First-principles data

- Al4P3Sb (space group Amm2), +1% uniaxial strain along [100]: B1WC calculated smallest direct gap 1.306 eV
- BeCd2S3 (space group P3m1): M06-SX calculated smallest direct gap 2.623 eV
- Al4CO4 (space group Cmc21), +1% uniaxial strain along [100]: r2SCAN calculated smallest direct gap 4.451 eV
- SrO2 (space group C2/c): AM05 calculated smallest direct gap 3.134 eV
- Ba2Sr2SiGeS8 (space group Pm): HSE06 calculated smallest direct gap 3.872 eV
- Ba2RhVO6 (space group Fm-3m): Hartree-Fock calculated smallest direct gap 10.80 eV
- BaCaTe2 (space group R-3m): HSE06 calculated smallest direct gap 2.987 eV
- Cd4HgTe5 (space group I-4): r2SCAN0 calculated smallest direct gap 1.994 eV; vs measured: Cd4HgTe5 (alloy, F-43m): band gap = 1.05 eV (300 K, optical transmission)
- C5H9NO3S (space group P1): PBEsol+D3(BJ) calculated smallest direct gap 3.710 eV
- Cs4RbKP2 (space group P-6m2): HSE06 calculated smallest direct gap 0.840 eV
- ZrSn2S4Se2 (space group Cm), +0.8% uniaxial strain along [010]: LAK calculated smallest direct gap 1.706 eV
- ZnBrI (space group P63mc), at 4 GPa: HSE06+D3(BJ) calculated smallest direct gap 3.304 eV